crystal, symmetry, theory, result, observed
Fe2Co3Ir2, C2/m, r²SCAN, "plasma energy 4.11 eV; RMS Fermi velocity 3.17 ×10⁵ m/s; figure of merit ρ_0λ 10.6 ×10⁻¹⁶ Ω m²; ħω_p,min 3.74 eV; maximum Drude plasma frequency 4.56 eV; ρλ product along the best axis 8.64 ×10⁻¹⁶ Ω m²", -
LiMn5Br12, C2/m, r²SCAN+U+rVV10, "plasma energy 0.64 eV; RMS Fermi velocity 1.04 ×10⁵ m/s; figure of merit ρ_0λ 137 ×10⁻¹⁶ Ω m²; ħω_p,min 0.26 eV; maximum Drude plasma frequency 0.89 eV; ρλ product along the best axis 77.5 ×10⁻¹⁶ Ω m²", -
Y3Ni8In, No. 160, r²SCAN, "plasma energy 2.48 eV; RMS Fermi velocity 2.21 ×10⁵ m/s; figure of merit ρ_0λ 18.7 ×10⁻¹⁶ Ω m²; ħω_p,min 2.19 eV; maximum Drude plasma frequency 2.61 eV; ρλ product along the best axis 17.2 ×10⁻¹⁶ Ω m²", -
CaPtGe3, No. 107, r²SCAN, "plasma energy 4.70 eV; RMS Fermi velocity 7.62 ×10⁵ m/s; figure of merit ρ_0λ 18.0 ×10⁻¹⁶ Ω m²; ħω_p,min 4.31 eV; maximum Drude plasma frequency 4.88 eV; ρλ product along the best axis 17.4 ×10⁻¹⁶ Ω m²", -
ScGa3, No. 166, r²SCAN, "plasma energy 4.29 eV; RMS Fermi velocity 6.75 ×10⁵ m/s; figure of merit ρ_0λ 19.3 ×10⁻¹⁶ Ω m²; ħω_p,min 4.20 eV; maximum Drude plasma frequency 4.34 eV; ρλ product along the best axis 18.9 ×10⁻¹⁶ Ω m²", -
LiPaTiSe4, No. 74, r²SCAN+rVV10, "plasma energy 0.93 eV; RMS Fermi velocity 1.54 ×10⁵ m/s; figure of merit ρ_0λ 95.7 ×10⁻¹⁶ Ω m²; ħω_p,min 0.58 eV; maximum Drude plasma frequency 1.35 eV; ρλ product along the best axis 51.9 ×10⁻¹⁶ Ω m²", -
Nb4AlC3, P63/mmc, r²SCAN, "plasma energy 3.08 eV; RMS Fermi velocity 4.11 ×10⁵ m/s; figure of merit ρ_0λ 22.4 ×10⁻¹⁶ Ω m²; ħω_p,min 2.28 eV; maximum Drude plasma frequency 3.42 eV; ρλ product along the best axis 18.7 ×10⁻¹⁶ Ω m²", -
Y2CuGe2, No. 12, r²SCAN, "plasma energy 2.45 eV; RMS Fermi velocity 3.22 ×10⁵ m/s; figure of merit ρ_0λ 30.7 ×10⁻¹⁶ Ω m²; ħω_p,min 2.10 eV; maximum Drude plasma frequency 2.71 eV; ρλ product along the best axis 26.8 ×10⁻¹⁶ Ω m²", -
YbBe13, No. 226, r²SCAN, plasma energy 2.80 eV; RMS Fermi velocity 3.74 ×10⁵ m/s; figure of merit ρ_0λ 25.3 ×10⁻¹⁶ Ω m², -
Eu2LuS3, P-3m1, r²SCAN, "plasma energy 3.28 eV; RMS Fermi velocity 5.60 ×10⁵ m/s; figure of merit ρ_0λ 26.4 ×10⁻¹⁶ Ω m²; ħω_p,min 2.10 eV; maximum Drude plasma frequency 3.73 eV; ρλ product along the best axis 20.8 ×10⁻¹⁶ Ω m²", -
CrMn3Pt12, P4/mmm, r²SCAN, "plasma energy 5.06 eV; RMS Fermi velocity 4.09 ×10⁵ m/s; figure of merit ρ_0λ 8.92 ×10⁻¹⁶ Ω m²; ħω_p,min 4.92 eV; maximum Drude plasma frequency 5.14 eV; ρλ product along the best axis 8.56 ×10⁻¹⁶ Ω m²", -
ScAuIn, P63/mmc, r²SCAN, "plasma energy 5.31 eV; RMS Fermi velocity 6.91 ×10⁵ m/s; figure of merit ρ_0λ 12.6 ×10⁻¹⁶ Ω m²; ħω_p,min 4.64 eV; maximum Drude plasma frequency 6.44 eV; ρλ product along the best axis 8.72 ×10⁻¹⁶ Ω m²", -
YRhPd2B, No. 123, r²SCAN, "plasma energy 3.78 eV; RMS Fermi velocity 3.28 ×10⁵ m/s; figure of merit ρ_0λ 14.0 ×10⁻¹⁶ Ω m²; ħω_p,min 3.65 eV; maximum Drude plasma frequency 4.01 eV; ρλ product along the best axis 12.0 ×10⁻¹⁶ Ω m²", -
PaOsSn, No. 189, r²SCAN, "plasma energy 1.87 eV; RMS Fermi velocity 2.88 ×10⁵ m/s; figure of merit ρ_0λ 46.2 ×10⁻¹⁶ Ω m²; ħω_p,min 1.51 eV; maximum Drude plasma frequency 2.45 eV; ρλ product along the best axis 28.2 ×10⁻¹⁶ Ω m²", -
Sc6HfS8, No. 225, r²SCAN, plasma energy 4.49 eV; RMS Fermi velocity 5.34 ×10⁵ m/s; figure of merit ρ_0λ 14.4 ×10⁻¹⁶ Ω m², -
dhcp Al, -, r²SCAN, "plasma energy 11.43 eV; RMS Fermi velocity 15.2 ×10⁵ m/s; figure of merit ρ_0λ 5.96 ×10⁻¹⁶ Ω m²; ħω_p,min 10.97 eV; maximum Drude plasma frequency 12.30 eV; ρλ product along the best axis 5.65 ×10⁻¹⁶ Ω m²", "Al (Fm-3m): plasma energy 14.9 eV, product of resistivity and mean free path 7.6 10⁻¹⁶ Ω m² (single crystal, by Fuchs' model, residual resistivity against thickness)"
Fe3RhAs4, Pm, r²SCAN, "plasma energy 1.81 eV; RMS Fermi velocity 2.22 ×10⁵ m/s; figure of merit ρ_0λ 36.8 ×10⁻¹⁶ Ω m²; ħω_p,min 1.34 eV; maximum Drude plasma frequency 2.18 eV; ρλ product along the best axis 25.9 ×10⁻¹⁶ Ω m²", -
NiPt6Zn5, No. 71, r²SCAN, "plasma energy 3.35 eV; RMS Fermi velocity 4.29 ×10⁵ m/s; figure of merit ρ_0λ 21.5 ×10⁻¹⁶ Ω m²; ħω_p,min 2.57 eV; maximum Drude plasma frequency 3.91 eV; ρλ product along the best axis 18.1 ×10⁻¹⁶ Ω m²", -
Ti6BTe2, No. 189, r²SCAN, "plasma energy 1.87 eV; RMS Fermi velocity 1.40 ×10⁵ m/s; figure of merit ρ_0λ 21.9 ×10⁻¹⁶ Ω m²; ħω_p,min 1.82 eV; maximum Drude plasma frequency 1.96 eV; ρλ product along the best axis 21.4 ×10⁻¹⁶ Ω m²", -
TiVCAs, P-6m2, r²SCAN, "plasma energy 2.49 eV; RMS Fermi velocity 3.08 ×10⁵ m/s; figure of merit ρ_0λ 26.3 ×10⁻¹⁶ Ω m²; ħω_p,min 2.40 eV; maximum Drude plasma frequency 2.66 eV; ρλ product along the best axis 23.1 ×10⁻¹⁶ Ω m²", -
Sr2Ir4Ge3Sb, No. 115, r²SCAN, "plasma energy 3.54 eV; RMS Fermi velocity 4.59 ×10⁵ m/s; figure of merit ρ_0λ 19.3 ×10⁻¹⁶ Ω m²; ħω_p,min 1.98 eV; maximum Drude plasma frequency 4.10 eV; ρλ product along the best axis 14.6 ×10⁻¹⁶ Ω m²", -
Sr2Pb3, No. 127, r²SCAN, "plasma energy 3.90 eV; RMS Fermi velocity 6.39 ×10⁵ m/s; figure of merit ρ_0λ 22.1 ×10⁻¹⁶ Ω m²; ħω_p,min 3.58 eV; maximum Drude plasma frequency 4.05 eV; ρλ product along the best axis 21.6 ×10⁻¹⁶ Ω m²", -
Pd6Au3Te, No. 11, r²SCAN, "plasma energy 3.26 eV; RMS Fermi velocity 4.10 ×10⁵ m/s; figure of merit ρ_0λ 20.6 ×10⁻¹⁶ Ω m²; ħω_p,min 2.45 eV; maximum Drude plasma frequency 3.73 eV; ρλ product along the best axis 17.0 ×10⁻¹⁶ Ω m²", -
La2Ni2Cu3, C2/m, r²SCAN, "plasma energy 3.38 eV; RMS Fermi velocity 3.83 ×10⁵ m/s; figure of merit ρ_0λ 17.6 ×10⁻¹⁶ Ω m²; ħω_p,min 2.59 eV; maximum Drude plasma frequency 3.88 eV; ρλ product along the best axis 13.3 ×10⁻¹⁶ Ω m²", -
Sc4GeTe2Se, No. 10, r²SCAN, "plasma energy 3.25 eV; RMS Fermi velocity 4.51 ×10⁵ m/s; figure of merit ρ_0λ 22.1 ×10⁻¹⁶ Ω m²; ħω_p,min 2.46 eV; maximum Drude plasma frequency 3.70 eV; ρλ product along the best axis 17.7 ×10⁻¹⁶ Ω m²", -
Y4RhGa3, Pmm2, r²SCAN, "plasma energy 2.88 eV; RMS Fermi velocity 2.91 ×10⁵ m/s; figure of merit ρ_0λ 18.8 ×10⁻¹⁶ Ω m²; ħω_p,min 1.44 eV; maximum Drude plasma frequency 3.44 eV; ρλ product along the best axis 13.5 ×10⁻¹⁶ Ω m²", -
Zr2Ti2GaC3, P63/mmc, r²SCAN, "plasma energy 3.23 eV; RMS Fermi velocity 5.23 ×10⁵ m/s; figure of merit ρ_0λ 25.0 ×10⁻¹⁶ Ω m²; ħω_p,min 1.73 eV; maximum Drude plasma frequency 3.76 eV; ρλ product along the best axis 18.6 ×10⁻¹⁶ Ω m²", -
Y2Mn17C3, No. 146, r²SCAN, "plasma energy 1.12 eV; RMS Fermi velocity 0.91 ×10⁵ m/s; figure of merit ρ_0λ 39.0 ×10⁻¹⁶ Ω m²; ħω_p,min 0.97 eV; maximum Drude plasma frequency 1.19 eV; ρλ product along the best axis 35.2 ×10⁻¹⁶ Ω m²", -
NbMoNi14, No. 123, r²SCAN, "plasma energy 2.61 eV; RMS Fermi velocity 1.68 ×10⁵ m/s; figure of merit ρ_0λ 16.3 ×10⁻¹⁶ Ω m²; ħω_p,min 1.94 eV; maximum Drude plasma frequency 2.88 eV; ρλ product along the best axis 13.9 ×10⁻¹⁶ Ω m²", -
V5Mn4Ga, P4/mmm, r²SCAN, "plasma energy 3.00 eV; RMS Fermi velocity 2.57 ×10⁵ m/s; figure of merit ρ_0λ 17.1 ×10⁻¹⁶ Ω m²; ħω_p,min 0.37 eV; maximum Drude plasma frequency 3.67 eV; ρλ product along the best axis 11.5 ×10⁻¹⁶ Ω m²", -
Cr2C, P-31m, r²SCAN, "plasma energy 0.98 eV; RMS Fermi velocity 1.31 ×10⁵ m/s; figure of merit ρ_0λ 72.4 ×10⁻¹⁶ Ω m²; ħω_p,min 0.93 eV; maximum Drude plasma frequency 1.00 eV; ρλ product along the best axis 71.1 ×10⁻¹⁶ Ω m²", -
Y2IrPtIn4, No. 38, r²SCAN, "plasma energy 4.08 eV; RMS Fermi velocity 5.25 ×10⁵ m/s; figure of merit ρ_0λ 16.4 ×10⁻¹⁶ Ω m²; ħω_p,min 3.90 eV; maximum Drude plasma frequency 4.39 eV; ρλ product along the best axis 15.2 ×10⁻¹⁶ Ω m²", -